First-principles data

PBEsol predicts that ordered In0.4Al0.6P (space group R3m) (biaxially strained by +2% in the (0001) plane, cell otherwise fixed) has a hole mass (harmonic mean over directions) of 0.280 m_e, an energy relative to the unstrained cell of 9.975 meV/atom and a mean in-plane stress, positive in tension of 3.456 GPa.
r²SCAN gives Tb2O2S (space group I4/mmm) a hole mass (harmonic mean over directions) of 2.499 m_e and a largest spin moment on one atom of 5.815 μB. As measured, Tb2O2S (P-3m1) has an ordered moment of 7.2 μB (single crystal, for Tb, 4.2 K, single-crystal neutron diffraction).
HSE06 predicts that Zn4Mg2Se3S2Te (space group P1) has a hole mass (harmonic mean over directions) of 0.411 m_e, a shear modulus (Hill average) of 23.93 GPa, a Young's modulus (Hill average) of 63.10 GPa, a highest zone-centre vibration of the computed cell of 341.2 cm⁻¹, an energy of mixing from Mg2Zn4S5Te and Mg2Zn4Se5Te in the P3 structure of 6.277 meV/atom and a Poisson's ratio (Hill average) of 0.318.
PBEsol predicts that SbRhF6 (space group R-3) has a hole mass (harmonic mean over directions) of 3.706 m_e.
r2SCAN+D4 gives Al4CdP4S (space group R3m) a hole mass (harmonic mean over directions) of 0.441 m_e.
r2SCAN+rVV10 predicts that ordered Al2Se2.5S0.5 (space group P1) has a hole mass (harmonic mean over directions) of 1.149 m_e and an energy of mixing from Al2Se3 and Al2S3 in the Cc structure of 5.252 meV/atom.
r2SCAN+rVV10 gives CH8N4O4S (space group P-1) (remark: doubtful) a hole mass (harmonic mean over directions) of 4.533 m_e.
N12 predicts that InCd2CuS4 (space group Cm) (remark: doubtful: the gap is so narrow that the bands may be inverted) has a hole mass (harmonic mean over directions) of 0.328 m_e.